First-principles data

mercury dihydride in P4₂/mnm was studied in DFT-PBE (remark: doubtful: it relaxed to a cell whose proportions differ from the given one's by over 8%), where its calculated bandgap energy equals 2.72 eV.
Within hybrid DFT (HSE06), TlSbSe₂ in C2/c is found to have a calculated bandgap energy of 1.25 eV. In the lab, TlSbSe2 (monoclinic, P21) shows a band gap of 0.82 eV (single crystal).
Within AM05, hexagonal lithium phosphide in P6₃/mmc is found to have a calculated bandgap energy of 0.60 eV.
Within DFT (r2SCAN), hexagonal niobium diboride is found to have a calculated bandgap energy of 0.00 eV. Experimentally, it has a band gap of 0 eV (a metal, no gap).
SrLaPt2Si2 in Imm2 was studied in DFT (r2SCAN), where its calculated bandgap energy equals 0.00 eV.
Within DFT (r2SCAN), Hf3CN2 in C2/m is found to have a calculated bandgap energy of 0.00 eV.
lutetium indium oxide (LuInO₃) in R3̄c was studied in DFT-PBEsol, where its calculated bandgap energy equals 1.35 eV.
Within PBE0@PBE, CdZn2Se3 in P63mc is found to have a calculated bandgap energy of 2.49 eV.
Within DFT (r2SCAN), lanthanum rhenium hydride (LaReH₉) in P6̄m2 is found to have a calculated bandgap energy of 0.00 eV.
Within DFT-PBEsol, hafnium zirconium titanium nitride (Hf₂ZrTiN₄) in P4mm is found to have a calculated bandgap energy of 0.00 eV.
Hg4CdO5 in C2 was studied in hybrid DFT (HSE06), where its calculated bandgap energy equals 2.23 eV.
Within hybrid DFT (HSE06), radium molybdenum oxide (RaMoO₄) in I4₁/amd is found to have a calculated bandgap energy of 5.48 eV.
Rb3Au7 in Cmmm was studied in DFT (r2SCAN), where its calculated bandgap energy equals 0.00 eV.
Within hybrid DFT (HSE06), barium orthotitanate in I4/mmm is found to have a calculated bandgap energy of 3.29 eV.
InGa₃SeS₃ in P3m1 was studied in r2SCANh+D4, where its calculated bandgap energy equals 2.16 eV.
Within PBEsol0, InB₃P₄ in P4̄3m (+2.4% uniaxial strain along [111]) is found to have a calculated bandgap energy of 1.21 eV.
Within DFT (r2SCAN), ZrTaS3 in P6322 is found to have a calculated bandgap energy of 0.00 eV.
Within PBE+D3, strontium gallium tin hydride (SrGaSnH) in P3m1 (+1.5% uniaxial strain along [0001]) is found to have a calculated bandgap energy of 0.45 eV.
RbNa(IO₃)₂ in R3 was studied in hybrid DFT (HSE06), where its calculated bandgap energy equals 4.34 eV.
K2MnS2 in Ibam was studied in DFT-PBE, where its calculated bandgap energy equals 2.06 eV.
lithium calcium zirconium selenide (Li₂CaZrSe₄) in C2 was studied in DD-r2SCANH with spin-orbit coupling, where its calculated bandgap energy equals 2.44 eV.
Within hybrid DFT (HSE06), cubic potassium calcium fluoride is found to have a calculated bandgap energy of 8.38 eV. In the lab, KCaF3 (Pnma) shows a band gap of 10.86 eV.
Within DFT-PBEsol, TaRuRhCu intermetallic in P4mm is found to have a calculated bandgap energy of 0.00 eV.
hafnium tungsten molybdenum carbide (HfWMoC₃) in P3m1 was studied in PW91, where its calculated bandgap energy equals 0.00 eV.